Calculated properties

According to DFT (r2SCAN), Ba3SrIr4 (Pm) has a volume of 30.0 Å³/atom. At the DFT (r2SCAN) level, SrPd5As3 (Cmcm) shows a volume of 18.5 Å³/atom. According to r²SCAN+D3(BJ), ordered Ru2Si0.5Ge0.5 (Pmc2_1) (1/1 superlattice) has a volume of 13.2 Å³/atom. At the hybrid DFT (HSE06) level, AlInSbBi (Pmm2) shows a volume of 33.5 Å³/atom. When CaGeO3 (P-1) is measured, the volume is 14.31 Å³/atom (diffraction). At the PET-OMAD-S (machine-learned potential) level, calcium metagermanate wollastonite (P-1) shows a volume of 14.4 Å³/atom. According to DFT (r2SCAN), SrScOsO6 (P312) has a volume of 14.3 Å³/atom. At the DFT (r2SCAN) level, Mg2Pt5CuB2 (P4/mbm) shows a volume of 13.3 Å³/atom. At the r²SCAN+U level, K9NaNi5O10 (I4) shows a volume of 19.1 Å³/atom. At the DFT (PBEsol) level, Ru4IrPdGe2 (P-4m2) shows a volume of 13.7 Å³/atom. At the SCAN+rVV10 level, HfCrRuAl (F-43m) (parallel magnetic moments) shows a volume of 15.0 Å³/atom. At the DFT (r2SCAN) level, Y3Ag (Pnma) shows a volume of 29.1 Å³/atom. At the DFT (r2SCAN) level, MoCr2Al8 (C2/m) shows a volume of 14.7 Å³/atom.